Cs2ZnF4 (space group I4/mmm) by hybrid DFT (HSE06) -> theoretical band gap 6.84 eV
Ag2TcF6 (space group P-3m1) by WC (remark: doubtful: the average over energy may be far from the value at the Fermi level itself, and can even change the other way) -> density of states within about 0.2 eV of the Fermi level 1.602 states/eV per atom
nitrogen dioxide (space group P1) by rev-vdW-DF2 -> volume 13.1 Å³/atom [experiment: NO2 (P21/c): volume = 13.54 Å³/atom (228 K, diffraction)]
P63/mmc TaS2(0001) on P-6m2 WC(11-20) by r²SCAN+rVV10 -> work of separation 1.84 J/m², shortest distance across 2.40 Å, contact potential 1.31 eV
PtSnSe4 (space group P2/m), T/K = 300 by r²SCAN+rVV10 -> median speed (heat carriers along the best direction) 2.1 km/s, median lifetime (heat carriers along the best direction) 21 ps
cubic zirconium tungstate (space group P2_13), n-type conduction by r²SCAN + SOC -> Seebeck coefficient at 900 K (doping 1e+18 per cm³) -778 μV/K, Seebeck coefficient at 900 K (doping 1e+19 per cm³) -579 μV/K, Seebeck coefficient at 900 K (doping 1e+20 per cm³) -380 μV/K, Seebeck coefficient at 900 K (doping 1e+21 per cm³) -176 μV/K
NaBeAs (space group P63/mmc) by DFT-PBEsol -> volume 18.5 Å³/atom [experiment: volume = 18.85 Å³/atom (diffraction)]
GeNb2O6 (space group Cc), Ga_{Ge} by r²SCAN with HSE06 band edges -> emission width at 300 K (hole capture at charge -1) 0.62 eV
La8Sb5As (space group I-4) by r²SCAN+rVV10 -> magnetic moment 0.00 μB/atom
monoclinic HfZrO4(001) [ferroelectric hafnia (100)] on cubic MnS(100) by r²SCAN+rVV10 -> work of separation 1.56 J/m², shortest distance across 2.03 Å, interface dipole 0.485 eV
Co5Al3 (110) (space group Cmmm), terminated by CoAl over CoAl and 2 Co by DFT (r2SCAN) -> work function 4.36 eV
Ba5Hf4S13 (001) (space group I4/mmm), terminated by S over Ba by r²SCAN+rVV10 -> surface energy 0.45 J/m2
Sr7Mn4O15 (space group P2_1/c) by r²SCAN+U -> electron density of states mass 7.6 m_e, effective density of conduction states at 300 K 5.3e+20 per cm³, distance to the next conduction band of its spin 0.02 eV, hole mass 23 m_e, hole density of states mass 18 m_e, effective density of valence states at 300 K 1.9e+21 per cm³
orthorhombic barium indate by r²SCAN+rVV10 -> density 6.40 g/cm³, energy above competing phases 10 meV/atom, cohesive energy 5.04 eV/atom
hafnium tetrafluoride (space group C2/c) by DFT (r2SCAN) -> rms displacement along one axis at 298 K (Hf) 0.053 Å, rms displacement along one axis at 298 K (F) 0.103 Å
Mn3Fe3Ga2 (space group Pmmm) by DFT (r2SCAN) -> density 7.50 g/cm³, energy above competing phases 35 meV/atom, cohesive energy 3.78 eV/atom, states at Fermi level 0.40 per eV per atom
Hg2I3Br (111) (space group Cm) by r²SCAN+rVV10 -> surface energy 0.15 J/m2
C17H38N4O3 (space group P1) by r²SCAN+rVV10 -> elastic constant (C45) 0.7 GPa, elastic constant (C46) 1.5 GPa, elastic constant (C56) 0.0 GPa
Fr3ZnF6 (space group Fm-3m) by DFT (r2SCAN) -> theoretical band gap 0.00 eV
BaAg2SiTe3S (space group Cm) by hybrid DFT (HSE06) -> electronic permittivity 7.05, refractive index 2.66, birefringence 0.262, reflectance below the gap 0.205, electronic polarisability 37.6 Å³ per formula unit
SrZrSi3O9 (space group P-6c2) by DFT (r2SCAN) -> field gradient Vzz (Sr) 6.68 ×10²¹ V/m², field gradient's asymmetry (Sr) 0.00, quadrupole coupling size (Sr) 49.3 MHz, highest NQR line (Sr) 8.21 MHz, field gradient Vzz (Zr) 0.82 ×10²¹ V/m², field gradient's asymmetry (Zr) 0.00
TiN–InAs(110) interface by DFT (r2SCAN) -> interface energy 1.85 J/m²
Ca2Pd2Si (space group Immm) by DFT (r2SCAN) -> elastic constant (C11) 155 GPa, elastic constant (C12) 67.0 GPa, elastic constant (C13) 45.1 GPa, elastic constant (C22) 152 GPa, elastic constant (C23) 29.4 GPa, elastic constant (C33) 111 GPa
NbMoS4 (space group Pm) by r²SCAN+rVV10 -> layer thickness between outermost nuclei 3.13 Å, layer strain when freed 0.0 %, layer spacing in the crystal 6.06 Å, shortest contact between layers 3.49 Å
Y2Co (space group C2/m) by DFT (r2SCAN) -> electrons per atom (filled shells, Y 4d) 2.1, band centre from the Fermi level (filled shells, Y 4d) -1.44 eV, electrons per atom (filled shells, Co 3d) 7.9, band centre from the Fermi level (filled shells, Co 3d) -1.89 eV
Hf2WPt (space group Fm-3m) by MACE-MPA-0 (machine-learned potential) -> longitudinal speed of sound in a polycrystal 4.352 km/s, transverse speed of sound in a polycrystal 2.268 km/s, elastic Debye temperature 288.8 K
Ti2NiC (space group Cmcm) by DFT (r2SCAN) -> mean interband ε2 from 800 to 2500 nm 19
MgNb2O4 (space group Pbcm) by DFT-PBEsol -> volume 11.1 Å³/atom
Co3Si7 (space group Im-3m) by DFT (r2SCAN) -> electrons per atom (filled shells, Co 3d) 8.1, band centre from the valence band top (filled shells, Co 3d) -3.04 eV, electrons per atom (filled shells, Si 3p) 2.7, band centre from the valence band top (filled shells, Si 3p) -5.07 eV
Ba2Pd3Cu (space group R-3m) by DFT (r2SCAN) (remark: metallic, and in good metals electrons carry most of the heat) -> bulk over shear modulus 3.22, longitudinal sound speed 3.47 km/s, transverse sound speed 1.63 km/s, mean sound speed 1.83 km/s, Debye temperature 197 K, minimum lattice thermal conductivity 0.49 W/(m K)
bixbyite scandium oxide, n-type conduction by HSE06 + SOC -> Seebeck coefficient at 900 K (doping 1e+18 per cm³) -646 μV/K, Seebeck coefficient at 900 K (doping 1e+19 per cm³) -448 μV/K, Seebeck coefficient at 900 K (doping 1e+20 per cm³) -254 μV/K, Seebeck coefficient at 900 K (doping 1e+21 per cm³) -90 μV/K
PdIr2F9 (space group P321) by DFT (r2SCAN) -> sizes of spin moments (with spin-orbit coupling, Pd) 1.31 μB, net spin moment (with spin-orbit coupling) 1.96 μB per formula unit